At the HSE06 level, C9H4Cl3IO (space group P-1) shows a computed smallest valence-to-conduction band separation at the same k-point of 4.41 eV, a computed band-gap energy (incl. SOC) of 4.36 eV and a computed direct band gap with SOC of 4.41 eV.

According to HSE06, La2HTe2F (space group P-6m2) has a computed smallest valence-to-conduction band separation at the same k-point of 2.45 eV, a computed band-gap energy (incl. SOC) of 1.97 eV and a computed direct band gap with SOC of 2.21 eV.

According to r²SCAN, RbRa₂IO₆ (space group R-3) has a computed smallest valence-to-conduction band separation at the same k-point of 3.66 eV and a computed band-gap energy (incl. SOC) of 3.42 eV.

At the HSE06 level, MoO₂ICl (space group Cc) shows a computed smallest valence-to-conduction band separation at the same k-point of 1.22 eV, a computed band-gap energy (incl. SOC) of 1.03 eV and a computed direct band gap with SOC of 1.03 eV.

According to HSE06, Li₃DyBi₂S₆ (space group C2/m) (remark: 4f levels left out) has a computed smallest valence-to-conduction band separation at the same k-point of 2.89 eV.

According to HSE06, NaAgCu2Cl4 (space group I-42m) has a computed smallest valence-to-conduction band separation at the same k-point of 2.61 eV and a computed band-gap energy (incl. SOC) of 2.54 eV.

At the r²SCAN+rVV10 level, FrTbCdSe₃ (space group Cmcm) (remark: 4f levels left out) shows a computed smallest valence-to-conduction band separation at the same k-point of 2.51 eV, a computed band-gap energy (incl. SOC) of 2.38 eV and a computed direct band gap with SOC of 2.38 eV.

At the r²SCAN+U level, tapiolite iron(II) tantalate shows a computed smallest valence-to-conduction band separation at the same k-point of 2.13 eV and a computed band-gap energy (incl. SOC) of 2.07 eV.

According to HSE06, gadolinium oxyorthosilicate (space group Pnma) has a computed smallest valence-to-conduction band separation at the same k-point of 6.14 eV. Experiment gives Gd2SiO5 (monoclinic, P21/c) a band gap of 5.95 eV (single crystal).

At the HSE06 level, Sr₂TmTaO₆ (space group P2₁/c) (remark: 4f levels left out) shows a computed smallest valence-to-conduction band separation at the same k-point of 5.56 eV, a computed band-gap energy (incl. SOC) of 5.41 eV and a computed direct band gap with SOC of 5.45 eV.

At the HSE06 level, Zr2ON2 (space group Cc) shows a computed smallest valence-to-conduction band separation at the same k-point of 3.17 eV and a computed band-gap energy (incl. SOC) of 3.14 eV.

According to HSE06, Mg₂CdSe₃ (space group Cc) has a computed smallest valence-to-conduction band separation at the same k-point of 2.89 eV, a computed band-gap energy (incl. SOC) of 2.76 eV and a computed direct band gap with SOC of 2.76 eV.

According to HSE06, As₂Se₂Cl (space group P-1) has a computed smallest valence-to-conduction band separation at the same k-point of 2.26 eV and a computed band-gap energy (incl. SOC) of 2.17 eV.

At the HSE06 level, CsZnF₄ (space group C2/c) shows a computed smallest valence-to-conduction band separation at the same k-point of 1.85 eV.

At the HSE06 level, barium bromate (space group Fdd2) shows a computed smallest valence-to-conduction band separation at the same k-point of 6.28 eV and a computed band-gap energy (incl. SOC) of 6.12 eV.

According to r²SCANh, SrCu₂O₂ (space group I4₁/amd) has a computed smallest valence-to-conduction band separation at the same k-point of 2.91 eV, a computed band-gap energy (incl. SOC) of 2.87 eV, a crystal density of 5.63 g/cm^3 and an energy relative to competing phases of 18 meV per atom. Experiment gives SrCu2O2 (I41/amd) a band gap of 3.2 eV (p-type), a band gap of 3.3 eV and a density of 5.51 g/cm³ (single crystal, direct density measurement).